At the HSE06 hybrid DFT level, LaPt2Zn2 (P4/mmm) shows a density of states within about 0.4 eV of the Fermi level of 0.383 states/eV per atom.

At the DD-r2SCANH level, cubic KBaAs (potassium barium arsenide) (No. 216) shows a theoretical band gap of 1.96 eV.

According to r2SCAN meta-GGA, tetragonal SrCu2O2 (strontium copper oxide) (No. 141) has a rms displacement along one axis at 298 K (Sr) of 0.097 Å, a rms displacement along one axis at 298 K (Cu) of 0.116 Å and a rms displacement along one axis at 298 K (O) of 0.113 Å.

According to r2SCAN+rVV10 and r2SCAN, orthorhombic InGaSe3 (indium gallium selenide) (No. 36) has an elastic constant (C11) of 97.3 GPa, an elastic constant (C12) of 19.7 GPa, an elastic constant (C13) of 26.8 GPa, an elastic constant (C22) of 37.6 GPa, an elastic constant (C23) of 11.1 GPa and an elastic constant (C33) of 108 GPa.

According to r2SCAN+SOC, monoclinic intermetallic Ca2LaCo4Ga2 (No. 12) has a spin magnetisation of 0.32 T.

At the r2SCAN+SOC level, trigonal YbI2 (ytterbium iodide) (No. 164) (remark: The undoped crystal's own electrons and holes change the coefficient by 10 μV/K or more up to 10¹⁹ per cm³ at 300 K, up to 10²¹ at 600 K and up to 10²¹ at 900 K, and the second set's often at heavier doping and lower temperature too. Those values, of which some even have their sign reversed, hang on the gap, and on giving electrons and holes the same relaxation time. r2SCAN usually makes a gap too narrow. HSE06 gives these bands a gap of 2.43 eV; The holes are so heavy that they may hop rather than move in bands, which the calculation assumes) shows a undoped conductivity over relaxation time (300 K) of 0.023 ×10¹⁸ per Ω m s, a undoped conductivity over relaxation time (600 K) of 2.2 ×10¹⁸ per Ω m s and a undoped conductivity over relaxation time (900 K) of 11 ×10¹⁸ per Ω m s.

At the r2SCAN+U shifted to the HSE06 gap level, triclinic Mn7(HPO4)4(PO4)2 (No. 2) shows a refractive index at long wavelengths of 1.67, an electronic permittivity of 2.79, a refractive index at 589 nm of 1.68, a birefringence at long wavelengths of 0.032, a birefringence at 589 nm of 0.033 and a Abbe number of 66.

According to r2SCAN+rVV10, the cubic Si (100)/rhombohedral KHoS2 (10-11) interface has a work of separation of 1.09 J/m², a shortest distance across of 2.22 Å and an interface dipole of 2.25 eV.

At the r2SCAN+rVV10 level, monoclinic Cs6GaSb3 (cesium gallium antimonide) (No. 11) shows an elastic constant (C11) of 25.8 GPa, an elastic constant (C12) of 7.7 GPa, an elastic constant (C13) of 8.2 GPa, an elastic constant (C22) of 30.8 GPa, an elastic constant (C23) of 10.7 GPa and an elastic constant (C33) of 26.1 GPa.

According to r2SCAN meta-GGA, tetragonal Ac2PuN4 (actinium plutonium nitride) (No. 139) has an interband ε2 (0.5 eV) of 6.8, an interband ε2 (0.75 eV) of 3.1, an interband ε2 (1 eV) of 4.1, an interband ε2 (1.25 eV) of 2.5, an interband ε2 (1.5 eV) of 2.3 and an interband ε2 (2 eV) of 2.6.

According to r2SCAN+rVV10, Re(0001) on BaO-ended BaSnO3(001) (cubic perovskite structure) (remark: the interface didn't stay intact) has a spacing of 2.22 Å.

According to HSE06+BSE, Ca2Ge3O8 (C2/m) has a refractive index at 589 nm with excitons of 1.874.

Experiment gives NaIO4 (I41/a) a refractive index of 1.705 (powder, at 589 nm, in the basal plane, grain immersion in white light). According to r2SCAN shifted to the HSE06 gap, scheelite-type NaIO4 has a refractive index at long wavelengths of 1.81, an electronic permittivity of 3.28, a refractive index at 589 nm of 1.85, a birefringence at long wavelengths of 0.028, a birefringence at 589 nm of 0.028 and a Abbe number of 26.

At the r2SCAN meta-GGA level, orthorhombic intermetallic Ca6Au2Ga (No. 69) shows a resistivity times mean free path along worst axis of 42.4 ×10⁻¹⁶ Ω m².

According to r2SCAN+rVV10, monoclinic ordered Rb1.5K0.5ThTe3 (No. 12) has a mean Bader basin volume (Rb) of 30.7 Å³, a mean Bader basin volume (K) of 22.0 Å³, a mean Bader basin volume (Th) of 24.8 Å³ and a mean Bader basin volume (Te) of 54.3 Å³.

At the DFT-LDA level, hexagonal VReSe2Te2 (No. 187) (in the unit cell of MoReSe2Te2) shows a net moment of 0.13 μB per atom.

According to r2SCAN+rVV10, CuAu (101) on top of Ga2O3 (0001) (corundum type) has a spacing of 1.98 Å.

At the PBEsol+SOC level, trigonal MgCdZnO3 (magnesium cadmium zinc oxide) (No. 164) shows a theoretical smallest direct gap of 1.045 eV.

According to MACE-MPA-0 (machine-learned potential), monoclinic CdInGaSe2Te2 (No. 5) has an energy of formation of -0.51 eV per atom.

According to r2SCAN meta-GGA, tetragonal intermetallic BaAg2In2 (No. 139) has an absorption of a small sphere in water (400 to 700 nm) of 30 μm²/μm³ and an absorption of a small sphere in water (700 to 1350 nm) of 3.6 μm²/μm³.

According to rVV10, tetragonal Hf2SiPTe2 (No. 115) has a density of states within about 0.2 eV of the Fermi level of 0.233 states/eV per atom, a shear modulus (Hill average) of 31.89 GPa, a Young's modulus (Hill average) of 78.83 GPa, an elastic constant C11 of 154.2 GPa, an elastic constant C12 of 27.55 GPa and an elastic constant C13 of 22.36 GPa.

At the r2SCAN+rVV10 level, the hexagonal Cd (10-10)/orthorhombic SrHfO3 (010) interface (remark: this method failed a lab check: work of separation) shows a work of separation of 0.863 J/m².

According to r2SCAN meta-GGA, the Mössbauer hyperfine parameters of 119Sn in orthorhombic Pd2SnSb (palladium tin antimonide) (No. 51) has an isomer shift against CaSnO3 or SnO2 (Sn) of 2.02 mm/s, a quadrupole splitting (Sn) of -0.39 mm/s, a field gradient Vzz (Sn) of 4.73 ×10²¹ V/m² and a field gradient's asymmetry (Sn) of 0.06.

At the r2SCAN meta-GGA level, the (11-1) surface of monoclinic Cs3PuO4(OH)2·3H2O (No. 15) (H-terminated, with 2 Cs beneath) shows an outer atoms move out from slab middle (H) of 0.02 Å.